Calculated properties

Calculations on CsKSiF$_{6}$ (space group F-43m) with PBEsol yield a static k value of 9.6.
With PBEsol, we obtain for YInP$_{2}$O$_{8}$ (space group I-4m2) a static k value of 9.5.
With r²SCAN, we obtain for moganite (silica) (space group C2/c) a static k value of 4.4. When SiO2 (amorphous, fused quartz) is measured, the static permittivity is 3.78 (at 1 kHz).
With PBEsol, we obtain for ordered CsK$_{0.5}$Na$_{1.5}$H$_{2}$F (space group C2) a static k value of 12.3.
Calculations on Na$_{3}$In$_{3}$SeS$_{5}$ (space group P31m) with PBEsol yield a static k value of 14.5.
With PBEsol, we obtain for Fr$_{2}$AgAsCl$_{6}$ (space group Fm-3m) (biaxial ε$_{∥}$ = -1.2%, (001) plane) a static k value of 13.8.
With r²SCAN, we obtain for ordered Al$_{0.5}$Sc$_{0.5}$N (space group C2/m) (biaxial ε$_{∥}$ = +1.5%, (100) plane) a static k value of 63.9.
Calculations on cochromite (cobalt chromite) with HSE06 yield a static k value of 9.8.
Calculations on Er$_{3}$NiGaS$_{7}$ (space group P6$_{3}$) with r²SCAN and HSE06 yield a static k value of 14.9.
Calculations on Li$_{7}$O$_{2}$Cl$_{3}$ (space group I4/mmm) with PBEsol yield a static k value of 16.6.
With r²SCAN, we obtain for BaGa$_{4}$O$_{7}$ (space group Pmn2$_{1}$) a static k value of 12.7.
Calculations on parawollastonite-type cadmium metasilicate (uniaxially strained by +1% along [010]) with PBEsol yield a static k value of 9.1.
With r²SCANh, we obtain for CaCdSi$_{2}$P$_{4}$ (space group I-4) a static k value of 14.1.
Calculations on ordered ZrSe$_{0.5}$S$_{1.5}$ (space group C2/m) with r²SCAN and r²SCAN+rVV10 yield a static k value of 31.7.
Calculations on LuBiO$_{3}$ (space group R3c) with r²SCAN yield a static k value of 27.1.
With r²SCAN, we obtain for wurtzite boron phosphide a static k value of 8.8. Experimentally, BP (cubic, F-43m) has a static permittivity of 11 (298 K).
With r²SCAN, we obtain for BaMg3GeN4 (space group Cm) a static k value of 15.9.
Calculations on CuH10C10P2O2I (space group C2) with r²SCAN and r²SCAN+rVV10 yield a static k value of 4.0.
Calculations on MgIn$_{2}$SnO$_{6}$ (space group R3) (uniaxially strained by -0.5% along [1-100]) with r²SCAN yield a static k value of 11.1.
With PBEsol+U, we obtain for double perovskite La2ZnIrO6 a static k value of 24.1.
Calculations on ZnGa$_{2}$ZrN$_{4}$ (space group I-4) with r²SCAN+D3(BJ) yield a static k value of 11.7.
With HSE06, we obtain for T′-neodymium cuprate a static k value of 16.7. When it is measured, the static permittivity is 19.3 (single crystal, in the basal plane, 300 K, infrared reflectance).
Calculations on Ca$_{2}$Ga$_{2}$GeO$_{7}$ (space group P2$_{1}$) with r²SCAN yield a static k value of 14.1.
Calculations on BaLaNO (space group R3m) with PBEsol (remark: doubtful) yield a static k value of 80.7.
With r²SCAN, we obtain for cubic barium stannate a static k value of 18.3. When it is measured, the static permittivity is 18 (298 K, at 2.5 MHz).
With PBEsol, we obtain for ordered Rb$_{0.25}$K$_{0.75}$NaS (space group I4mm) a static k value of 9.1.
Calculations on CdSb$_{2}$PbO$_{6}$ (space group R3) with PBEsol yield a static k value of 14.4.
With LDA, we obtain for MgTe (space group P42/mnm) (at 1 GPa) a static k value of 7.5. In experiments on MgTe (β, wurtzite, P63mc) at ambient pressure, the static permittivity is 6.1.
With r²SCAN, we obtain for SrClBr (space group R-3m) a static k value of 7.7.
Calculations on Ag$_{2}$CdSiTe$_{2}$Se$_{2}$ (space group Fmm2) with r²SCAN and r²SCAN+rVV10 yield a static k value of 11.3.
Calculations on ordered Mg$_{0.4}$Hg$_{0.2}$Zn$_{0.4}$Se (space group I-4m2) with r²SCAN and r²SCAN+rVV10 yield a static k value of 10.6.
Calculations on spinel manganese chromite with PBEsol+U yield a static k value of 10.3.